First-principles data

formula & symmetry & case & functional & remark & result & experiment \\
\hline
NdOCl & P4/nmm & - & r²SCAN & - & electronic dielectric constant 4.07; phonon contribution to the static permittivity 9.56; refractive index 2.02; birefringence 0.062; reflectivity below the band gap 0.114; α$_{el}$ 6.74 Å³ per formula unit & - \\
Hf-Ni-Rh-Sn compound HfNiRhSn & F$\bar{4}$3m, no. 216 & - & r²SCAN & - & C11 202 GPa; C12 169 GPa; C44 64.4 GPa & - \\
Ta-Mn-Fe compound Ta$_{2}$Mn$_{3}$Fe & R$\bar{3}$m, no. 166 & - & r²SCAN & - & DOS at E$_{F}$ with SOC 0.90 per eV per atom; binding energy per atom relative to free atoms (SOC included) 4.96 eV atom⁻¹ & - \\
Hf11Ni4Zn9 & Cmmm & - & r²SCAN & - & magnetic moment per atom 0.00 Bohr magnetons per atom & - \\
Nb2Fe & I4/mmm & neutral Nb vacancy, 27-atom cell & r²SCAN & - & DOS within ~0.4 eV of E$_{F}$ 0.873 states/eV per atom; degree of spin polarisation around E$_{F}$ -8.04 %; total spin magnetic moment of the cell 9.298 μB; maximum spin magnetic moment on a single atom 2.318 μB & - \\
strontium silver fluoride SrAg$_{2}$F$_{4}$ & P4/nmm, no. 129 & - & r2SCAN+rVV10 & - & enthalpy of formation -2.47 eV atom⁻¹ & - \\
radium lead selenide RaPb$_{2}$Se$_{3}$ & Immm, no. 71 & - & r2SCAN+rVV10 shifted to the HSE06 gap & - & calculated onset–gap separation (E$_{onset}$ − E$_{gap}$) 0.13 eV; E$_{onset}$ (direct absorption, α = 10/μm) 2.22 eV; linear absorption coefficient (direct transitions, 589 nm) 2.1 per μm; ideal PCE at 0.5 μm absorber thickness (direct transitions only) 19.6 % & - \\
Co3Ni & Cmmm & - & r²SCAN & - & mean net atomic charge of Co from Bader analysis 0.06 e; mean net atomic charge of Ni from Bader analysis -0.18 e & - \\
Pb$_{4}$Ca$_{2}$Te$_{3}$Se$_{3}$ & Pmmm, no. 47 & (1+1) SL & LDA & doubtful: it includes the strain energy of another functional's geometry & enthalpy of formation -0.85 eV atom⁻¹ & - \\
gold bismuth oxide AuBiO$_{2}$ & C2/m, no. 12 & - & LDA & - & electron band mass 0.31 m0 & - \\
Ba-In-Al compound Ba$_{5}$InAl$_{5}$ & P$\bar{6}$m2, no. 187 & - & r²SCAN & - & volume scaling exponent of the magnetic moment 1.55; bulk modulus under hydrostatic loading 28.8 GPa & - \\
magnesium cobalt gallium carbide MgCo$_{6}$GaC$_{2}$ & Fm$\bar{3}$m, no. 225 & +3% axial strain in the [111] direction & GGA-PBEsol & - & DOS within ~0.2 eV of E$_{F}$ 0.742 states/eV per atom; degree of spin polarisation around E$_{F}$ -28.89 %; maximum spin magnetic moment on a single atom 0.174 μB; strain energy E$_{s}$ 7.111 meV atom⁻¹; uniaxial stress (+ tensile, − compressive) 7.415 GPa & - \\
ScHf3 & Pmmn & - & r²SCAN & - & plasma frequency 3.23 eV; rms band velocity at the Fermi level 3.65 ×10⁵ m/s; ρ$_{0λ}$ product 18.5 ×10⁻¹⁶ Ω m²; smallest intraband plasma frequency 3.08 eV; plasma frequency along the direction where it is highest 3.48 eV; ρ$_{0λ}$ along the best axis 15.7 ×10⁻¹⁶ Ω m² & - \\
C$_{18}$H$_{8}$S$_{4}$ & P2$_{1}$/c, no. 14 & - & revTPSS & - & electron band mass 2.33 m0 & - \\
BaSrZrSnO6 & F-43m & - & r²SCAN & signs depend on the cell's orientation & NLO coefficient d14 0.08 pm/V & - \\
Nb-Co-Al compound NbCoAl & I4mm, no. 107 & Ta$_\text{Nb}$, 1 out of 9 & PBEsol+DMFT & - & largest long-lived d-shell local moment in the paramagnetic state 0.363 μB; maximum short-time (τ = 0) d-shell moment 1.744 μB & - \\
magnesium rhodium boride MgRh$_{3}$B & C2, no. 5 & - & HSEsol & - & DOS within ~0.4 eV of E$_{F}$ 0.490 states/eV per atom & - \\
SrGe3S4 & Pm & - & r2SCAN + spin-orbit coupling & The undoped crystal's own electrons and holes change the coefficient by 10 μV/K or more up to 10¹⁸ per cm³ at 900 K, and the second set's often at heavier doping and lower temperature too. Those values hang on the gap, and on giving electrons and holes the same relaxation time. r2SCAN usually makes a gap too narrow. HSE06 gives these bands a gap of 1.19 eV & S$_{undoped}$(600 K) with DOS scattering -741 μV/K; S$_{undoped}$(900 K) with DOS scattering -509 μV/K & - \\
InSe monolayer contacted by Nb (110) & - & - & r2SCAN+rVV10 with HSE06 band edges & the sheet didn't stay whole; this method failed a lab check: a barrier's change between two contacts, against spectra & n-type barrier height 0.955 eV; p-type barrier height 1.457 eV & - \\
BaCuP2O7 & P-1 & at 600 K & r²SCAN & - & cubic anharmonic force as a percentage of the harmonic force at classical thermal displacements 19; percentage share of four-phonon interactions in the scattering of heat-conducting phonons 27; percentage contribution of tunneling to thermal conductivity 33 & - \\
VPO$_{5}$ & P4$_{2}$/mbc, no. 135 & uniaxially strained by +2% along [001], zero transverse strain & GGA-PBEsol & without LO-TO splitting & top zone-centre optical mode 1179 cm⁻¹ & - \\
Ba-Pt-In-Sn compound Ba$_{2}$Pt$_{4}$InSn$_{3}$ & P$\bar{4}$m2, no. 115 & - & r²SCAN & - & modulus of the indium nuclear quadrupole coupling e²Qq/h 21.5 MHz; position of the highest-frequency peak in the indium NQR spectrum 3.58 MHz & - \\
Bi$_{2}$Po$_{2}$Se & R$\bar{3}$m, no. 166 & - & r2SCAN+rVV10 & - & monolayer electron affinity χ 4.27 eV; monolayer thickness between outermost atomic centers 7.33 Å; lattice strain on going from bulk to free-standing monolayer -0.5 %; d$_{interlayer}$ (bulk) 10.33 Å; d$_{min}$ (interlayer, atom to atom) 3.95 Å & - \\
beta-InSe & P63/mmc & at 2 GPa & GW (G0W0 from r2SCAN) & - & calculated smallest direct gap 1.455 eV & InSe (P63/mmc): band gap = 1.34 eV (as the energy of the lowest free exciton, at 17 K, by optical absorption, on a single crystal) \\